With r²SCAN, we obtain for KH2PO2 (C2/c) a formation energy of -1.45 eV/atom.
As measured, CdO (Fm-3m) has a formation enthalpy of -258.4 kJ/mol (cubic, 298 K). Calculations on rock-salt cadmium oxide with rVV10 yield a formation energy of -1.20 eV/atom.
Calculations on CmTiO3 (Pnma) with r2SCAN+U yield a formation energy of -3.46 eV/atom.
With r²SCAN, we obtain for cesium manganese bromide (P63/mmc) a formation energy of -1.62 eV/atom.
Calculations on Ag2CuAsSe4 (I-42m) with HSE yield a formation energy of -0.15 eV/atom.
With PET-MAD-S 1.6 (machine-learned potential), we obtain for VB3 (R-3m) a formation energy of -0.54 eV/atom.
Calculations on Zr4BeB3N2 (R3m) with r²SCAN yield a formation energy of -1.26 eV/atom.
With r2SCAN+SOC, we obtain for Cd3S2Se (Cmc21) a formation energy of -0.80 eV/atom.
Calculations on TaWIr6 (P4/mmm) with r²SCAN yield a formation energy of -0.52 eV/atom.
Experiment gives CuInS2 (I-42d) a formation enthalpy of -222 kJ/mol (from 902 to 1,110 K, by Knudsen-cell mass spectrometry). Calculations on chalcopyrite CuInS2 (I-42d) with r2SCAN+D3 yield a formation energy of -0.63 eV/atom.
With r2SCAN+rVV10, we obtain for CsYSn4S10 (P-1) a formation energy of -0.92 eV/atom.
Calculations on FeIrO4 (Cmmm) with r²SCAN yield a formation energy of -1.19 eV/atom.